Calculated properties

When Ca3Ti2O7 (Cmc21) (start: r²SCAN) is calculated with G₀W₀@r2SCAN, the minimum direct G0W0 band gap (r2SCAN starting point) is 4.53 eV and the difference between the direct and fundamental band gaps (G0W0 from r2SCAN) is 0.06 eV. Experimentally, it has a band gap of 3.94 eV (single crystal, 300 K, optical absorption).
We ran G₀W₀@r2SCAN on Rb2Ba(CO3)2 (R-3m, No. 166) (start: r²SCAN) and found that its minimum direct G0W0 band gap (r2SCAN starting point) is 6.76 eV and its difference between the direct and fundamental band gaps (G0W0 from r2SCAN) is 0.00 eV.
We ran G₀W₀@r2SCAN on NaNd3Al2O8 (Amm2, No. 38) (remark: 4f levels left out) and found that its minimum direct G0W0 band gap (r2SCAN starting point) is 5.40 eV and its difference between the direct and fundamental band gaps (G0W0 from r2SCAN) is 0.00 eV.